Calculated properties

Task: estimate the r2SCAN result for perovskite RhEuO$_{3}$.
Answer: O 2p orbital occupancy per atom 4.8 and occupied O 2p band center relative to the valence band maximum -3.91 eV

Q: What does HSE06 give for a silicon-on-nitrogen antisite defect next to a substitutional titanium impurity at the silicon site (Si$_\text{N}$–Ti$_\text{Si}$) in beta-Si$_{3}$N$_{4}$ (remark: some electrons of Si_N–Ti_Si(-3) may be the host's own)?
A: The triple acceptor level (2-/3-) above E$_{v}$ is 5.50 eV and the triple acceptor level (2-/3-) below E$_{c}$ is 0.27 eV.

Task: estimate the r²SCAN+U+rVV10 shifted to the HSE06 gap result for Na6Mn3Br14 [P3].
Answer: refractive index perpendicular to the c axis at 589 nm 1.83 and refractive index n$_{c}$ at 589 nm 1.95

Q: What does HSE06 with spin–orbit coupling give for CuGeAsS [R3m]?
A: The intrinsic carrier concentration at 300 K is 2.3e+15 cm⁻³, the intrinsic carrier concentration at 600 K is 3.9e+17 cm⁻³ and the intrinsic carrier concentration at 900 K is 3.6e+18 cm⁻³.

Task: estimate the r2SCAN result for AlInSb$_{2}$ [P$\bar{4}$m2].
Answer: ΔH$_{f}$ -0.25 eV atom⁻¹

Q: What does MS0 give for a neutral indium vacancy (V$_\text{In}$) (site 3 of 3) in In$_{5}$AgMg$_{4}$ [P4/mmm] (simulation box of 40 atoms)?
A: The DOS near E$_{F}$ (about ±0.4 eV) is 0.384 states/eV per atom.

Task: estimate the r²SCAN+rVV10 with HSE06 band edges result for Fm-3m Ca(111) on R-3m KErS2(0001) (remark: this method failed a lab check: a barrier's change between two metals on one substrate; 4f levels left out).
Answer: n-type Schottky barrier height 2.95 eV and p-type Schottky barrier height 0.245 eV

Q: What does r2SCAN give for chalcopyrite CuBSe2 [I-42d]?
A: The lattice contribution to the thermal conductivity at 300 K, maximized over direction (Boltzmann equation, r2SCAN functional) is 7.91 W/m-K.

Q: What does r²SCAN+U give for PaMn$_{3}$O$_{6}$ [P1]?
A: The computed band-gap energy is 1.34 eV.

Q: What does r²SCAN+rVV10 shifted to the HSE06 gap give for Y$_{2}$NBrCl$_{2}$ [C2/m]?
A: The direct absorption onset at α = 1 μm⁻¹ is 3.48 eV, the computed absorption onset energy minus bandgap is 0.49 eV, the direct absorption onset at α = 10 μm⁻¹ is 4.34 eV, the α at 589 nm (direct transitions only) is 0.00 per μm and the theoretical maximum power conversion efficiency of a 0.5 μm thick solar cell from direct absorption is 0.9 %.

Task: estimate the r2SCAN result for Cu3ScSe3 [R-3].
Answer: low-frequency dielectric constant 21.8

Q: What does r2SCAN give for In$_{2}$ZrSc$_{5}$ [Pbam]?
A: The Sc 3d orbital occupancy per atom is 1.8, the centre of gravity of the occupied Sc 3d states with respect to the Fermi energy is -1.18 eV, the Zr 4d orbital occupancy per atom is 3.1, the centre of gravity of the occupied Zr 4d states with respect to the Fermi energy is -1.43 eV, the In 5s orbital occupancy per atom is 1.2 and the centre of gravity of the occupied In 5s states with respect to the Fermi energy is -6.02 eV.

Task: estimate the r2SCAN result for GaIr$_{5}$Hf$_{2}$B$_{2}$ [P4/mbm].
Answer: resistivity–mean free path product along the worst axis 62.0 ×10⁻¹⁶ Ω m²

Task: estimate the PBEsol+D3(BJ) result for ZnCaOS [P6$_{3}$mc].
Answer: bulk modulus B$_{0}$ 88 GPa

Task: estimate the r²SCAN+U result for eveite (Mn$_{2}$AsO$_{5}$H).
Answer: atomic volume 13.1 Å^3/atom
When it is measured, the volume is 13.04 Å³/atom (293 K, diffraction).

Task: estimate the r2SCAN result for Cu$_{3}$BiSe$_{4}$ [Pmn2$_{1}$] (absolute temperature 300 K).
Answer: median mean free path of heat-carrying phonons 12 nm, median group velocity of heat-carrying phonons 1.4 km/s and median heat-carrier lifetime 12 ps

Task: estimate the r2SCAN result for InAuF$_{6}$ [P4$_{1}$2$_{1}$2].
Answer: ⟨q$_{Bader}$⟩(Au) 1.56 e, ⟨q$_{Bader}$⟩(In) 2.27 e and ⟨q$_{Bader}$⟩(F) -0.64 e

Task: estimate the r²SCAN+rVV10 result for Ag (001) bonded to CaTiO$_{3}$ (100).
Answer: interfacial distance 2.18 Å

Task: estimate the r²SCAN+rVV10 result for cubic GaSb (100) deposited on rhombohedral CaGa$_{2}$As$_{2}$ (11$\bar{2}$0).
Answer: work of separation (WoS) 0.92 J/m², shortest nearest-neighbour distance across the interface 2.41 Å and interfacial dipole shift 0.57 eV

Q: What does HSE06 give for BiTl$_{5}$Se$_{4}$ [C2/m]?
A: The computed band-gap energy is 0.59 eV.

Task: estimate the r2SCAN result for Zr$_{3}$HfN$_{2}$ [P$\bar{3}$m1].
Answer: number of electrons outside the atoms per formula unit 0.05

Task: estimate the r2SCAN result for Ba4AgTa3O12 [Im-3m].
Answer: energy above the convex hull 82 meV atom⁻¹, cohesive energy E$_{c}$ 6.44 eV atom⁻¹, density ρ 7.93 g cm⁻³ and E$_{form}$ (SOC) -2.987 eV atom⁻¹

Task: estimate the LDA result for a 2D sheet of ZrSeHI (bilayer, one layer rotated by 180°, Se directly above I) (remark: doubtful).
Answer: ionization potential 2.96 eV

Q: What does r²SCAN+rVV10 give for Th$_{3}$La$_{2}$ [R$\bar{3}$m]?
A: The atomic volume is 32.8 Å^3/atom.